Calculated properties

| Crystal | Symmetry | System | experiment | Functional | Remark | Result |
|---|---|---|---|---|---|---|
| TlSbSe$_2$ | P2$_1$/m, no. 11 | - | TlSbSe2 (monoclinic, P21): band gap = 0.82 eV (single crystal) | DFT-HSE06 | - | calculated least direct gap 1.01 eV; calculated band gap with spin-orbit coupling 0.87 eV; calculated least direct gap with spin-orbit coupling 0.89 eV |
| AuSc$_2$C | P6$_3$/mmc, no. 194 | - | - | DFT-r2SCAN | - | states at Fermi level with spin-orbit coupling 0.51 per eV per atom |
| Pd$_2$Rh$_3$V$_3$ | Immm, no. 71 | - | - | r2SCAN with spin–orbit coupling | - | magnetic anisotropy constant 0.091 MJ/m³ |
| Ta$_8$Sr$_{24}$O$_{43}$ | P1, no. 1 | - | - | DFT-r2SCAN | - | electrons per atom (filled shells, Ta 5d) 2.4; band centre from the valence band top (filled shells, Ta 5d) -6.34 eV; electrons per atom (filled shells, O 2p) 5.1; band centre from the valence band top (filled shells, O 2p) -4.95 eV |
| Ni$_2$Ag$_3$F$_7$ | I4/mmm, no. 139 | - | - | r2SCAN+U | - | elastic constant (C11) 156 GPa; elastic constant (C12) 51.3 GPa; elastic constant (C13) 62.4 GPa; elastic constant (C33) 149 GPa; elastic constant (C44) 6.6 GPa; elastic constant (C66) 19.5 GPa |
| Li$_7$O$_2$Cl$_3$ | I4/mmm, no. 139 | at 6 GPa | - | DFT-r2SCAN | without LO-TO splitting | highest zone-center phonon frequency 696 cm-1 |
| stannite-type Cu2MgSnS4 | - | Sm on Cu's site, in the growth that favours it most | - | r2SCAN with HSE06 band edges | further charges may be stable | formation energy with Fermi level at valence band top (charge +2) 1.00 eV; formation energy with Fermi level at valence band top (charge +1) 2.15 eV; formation energy with Fermi level at valence band top (charge 0) 3.00 eV |
| YAlO3 | R-3c | - | - | WC | - | calculated band gap 5.06 eV |
| TiCa$_4$N$_4$ | P$\bar{1}$, no. 2 | $\mathrm{Co_{Ti}}$ | - | DFT-HSE06 | - | transition level above valence band (-1/-2) 2.17 eV; transition level below conduction band (-1/-2) 0.32 eV |
| Fe3Al2Si3O12 | Ia-3d | - | - | LAK | - | spin moment of Fe 3.56 μB |
| Ni$_3$BAs | C2/m, no. 12 | - | - | DFT-r2SCAN | - | field gradient Vzz (B) 0.32 ×10²¹ V/m²; field gradient's asymmetry (B) 0.31; quadrupole coupling size (B) 0.317 MHz; highest NQR line (B) 0.161 MHz; field gradient Vzz (As) -10.9 ×10²¹ V/m²; field gradient's asymmetry (As) 0.03 |
| RhNi$_3$Si$_2$ | Pmc2$_1$, no. 26 | - | - | DFT-r2SCAN | metallic, and in good metals electrons carry most of the heat | bulk over shear modulus 2.86; longitudinal sound speed 6.39 km/s; transverse sound speed 3.12 km/s; mean sound speed 3.51 km/s; Debye temperature 463 K; minimum lattice thermal conductivity 1.4 W/(m K) |
| InPS$_4$ | I$\bar{4}$, no. 82 | - | volume = 23.87 Å³/atom (diffraction) | DFT-r2SCAN | - | volume 24.9 Å³/atom |
| Pt12AlSn3 | P4/mmm | - | - | DFT-r2SCAN | - | nearest neighbours (Pt–Al) 2.74 Å; nearest neighbours (Pt–Pt) 2.74 Å; nearest neighbours (Pt–Sn) 2.82 Å |
| Sn$_3$Co$_2$Te$_3$ | R$\bar{3}$, no. 148 | - | - | HSE06, with r2SCAN's spin-orbit correction | - | calculated band gap in the photodiode 1.04 eV |
| SnPbMg$_2$Rb$_4$ | Amm2, no. 38 | - | - | DFT-r2SCAN | - | electron density of states mass 0.13 m_e; effective density of conduction states at 300 K 1.2e+18 per cm³; distance to the next conduction band 0.15 eV; hole mass 1.4 m_e; hole density of states mass 1.7 m_e; effective density of valence states at 300 K 5.7e+19 per cm³ |
| CdNi$_4$Pr | F$\bar{4}$3m, no. 216 | (111) slab, Cd termination above 3 Ni | - | DFT-r2SCAN | - | work function 3.81 eV |
| Ga$_3$Pd$_4$YSr$_2$ | P$\bar{4}$m2, no. 115 | - | - | DFT-r2SCAN | - | shear modulus 20.2 GPa; Young's modulus 55.7 GPa; Poisson ratio 0.38; density 6.95 g/cm³; hydrostatic bulk modulus 76.2 GPa; universal anisotropy index 0.23 |
| Ag5SbSe5 | C2/m | - | - | DFT-r2SCAN | - | states at the Fermi level per eV per atom of its element (Ag 4d) 0.16; states at the Fermi level per eV per atom of its element (Sb 5s) 0.14; states at the Fermi level per eV per atom of its element (Sb 5p) 0.15; states at the Fermi level per eV per atom of its element (Se 4p) 0.54 |
| C$_{10}$H$_{15}$ClN$_4$OSZn | P$\bar{1}$, no. 2 | - | - | r2SCAN+rVV10 | - | energy above hull 229 meV/atom; cohesive energy 4.44 eV/atom; density 1.77 g/cm³ |
| ZrGe$_3$O$_8$ | C2/m, no. 12 | - | - | mBJ | - | calculated smallest direct gap 3.763 eV |
| L21 SnZrRu$_2$ | - | - | - | DFT-r2SCAN | - | mean on site force constant (Ru) 195 N/m; mean on site force constant (Zr) 211 N/m; mean on site force constant (Sn) 191 N/m |
| BeZnTe$_2$ | Pmn2$_1$, no. 31 | temp. 600 K | - | r2SCAN+rVV10 | - | cubic forces at classical thermal displacements percent of harmonic 26; four phonon percent of heat carrying phonons scattering 17; tunnelling percent of conductivity 1 |
| RhSi | P2$_1$/c, no. 14 | - | volume = 13.04 Å³/atom (diffraction) | r2SCAN+rVV10 | - | volume 13.1 Å³/atom |
| Zn$_2$SiAs$_3$ | Imm2, no. 44 | - | - | DFT-r2SCAN | - | interband ε2 (3 eV) 7.9; interband ε2 (5 eV) 16 |
| wurtzite CdTe | - | - | CdTe (F-43m): volume = 34.01 Å³/atom (diffraction) | PET-OMat-S (machine-learned potential) | - | volume 36.4 Å³/atom |
| Ce$_2$LaTl$_3$Se$_6$ | C2/m, no. 12 | - | - | r2SCAN+rVV10 | - | electron density of states mass 17 m_e; effective density of conduction states at 300 K 1.7e+21 per cm³; distance to the next conduction band of its spin 0.00 eV; hole density of states mass 32 m_e; effective density of valence states at 300 K 4.5e+21 per cm³; distance to the next valence band of its spin 0.63 eV |
| Sc$_3$S$_4$ | C2/m, no. 12 | - | - | DFT-r2SCAN | - | phonon energy below which half of the resistivity at 77 K lies 20 meV |
| chalcopyrite SnCdP$_2$ | I$\bar{4}$2d, no. 122 | (100) biaxial strain, ε = -2% | unstrained SnCdP2 (chalcopyrite, I-42d): a = 5.9, c = 11.518 Å (298 K), density = 4.85 g/cm³ (298 K, X-ray) | DFT-HSE06 | - | lattice constant c 11.35 Å; density 4.868 g/cm³; mean distance to the nearest neighbour 2.517 Å; shortest distance from P to its first shell of neighbours 2.499 Å; longest distance from P to its first shell of neighbours 2.568 Å; strain normal to the (100) plane 2.149 % |
| La5ScZn4 | - | (110) film, about 8 Å thick, with Cd for the outermost Zn | - | vdW-DF-C09 | - | work function 2.87 eV |
| Au$_2$CuCa$_2$ | Immm, no. 71 | - | - | DFT-r2SCAN | - | interband ε2 (3 eV) 4.8; interband ε2 (5 eV) 3.9 |
| KBa3NbO6 | R-3c | at 600 K | - | DFT-r2SCAN | - | cubic forces at classical thermal displacements percent of harmonic 24; four phonon percent of heat carrying phonons scattering 14; tunnelling percent of conductivity 29 |